What is the first ionization energy of Sm? It is 5.64 eV.

Cr has a first ionization energy of 6.77 eV.

He's first ionization energy is 24.59 eV.

For Co, the first ionization energy is 7.88 eV.

The first ionization energy of Ra is 5.28 eV.

Rn's first ionization energy is 10.75 eV.

The measured first ionization energy of Pu is 6.03 eV.

The measured first ionization energy of Ti is 6.83 eV.

What is the first ionization energy of Te? It is 9.01 eV.

The first ionization energy of the Ce atom is 5.54 eV.